Simulation summary

DFT-r2SCAN run on TiZr2HfO [P4/mmm] finished: E_above_hull = 76 meV/atom, atomisation energy per atom = 6.21 eV per atom, total DOS at the Fermi energy = 0.94 per eV per atom, γ_bare = 11.10 mJ/(mol K²), calculated density = 8.12 g/cm³, formation energy with SOC = -1.162 eV per atom
r2SCAN+U run on PdNiAg2O4 [P2/m] finished: heat capacity at 50 K and constant volume = 33.6 J/(mol K), heat capacity at 100 K and constant volume = 72.0 J/(mol K), heat capacity at 200 K and constant volume = 126.4 J/(mol K), heat capacity at 298 K and constant volume = 156.8 J/(mol K), heat capacity at 600 K and constant volume = 187.2 J/(mol K), heat capacity at 1000 K and constant volume = 194.4 J/(mol K)
DFT-r2SCAN run on YAuGe [P-62m] finished: E_above_hull = 35 meV/atom, atomisation energy per atom = 4.69 eV per atom, total DOS at the Fermi energy = 0.12 per eV per atom, γ_bare = 0.87 mJ/(mol K²), calculated density = 9.72 g/cm³, formation energy with SOC = -0.897 eV per atom [experimental value: YAuGe (P63mc): Sommerfeld coefficient 0.66 mJ/(mol K²) (down to 0.5 K, from the heat capacity, on a single crystal)]
DFT-r2SCAN run on NiAs-type NbS [P63/mmc] finished: E_above_hull = 79 meV/atom, atomisation energy per atom = 5.77 eV per atom, total DOS at the Fermi energy = 0.68 per eV per atom, γ_bare = 3.20 mJ/(mol K²), calculated density = 6.65 g/cm³